Tables give the first ionisation energy of potassium as 4.34 eV.

For calcium, the first ionisation energy is 6.11 eV.

The first ionisation energy of scandium is 6.56 eV.

Tables give the first ionisation energy of titanium as 6.83 eV.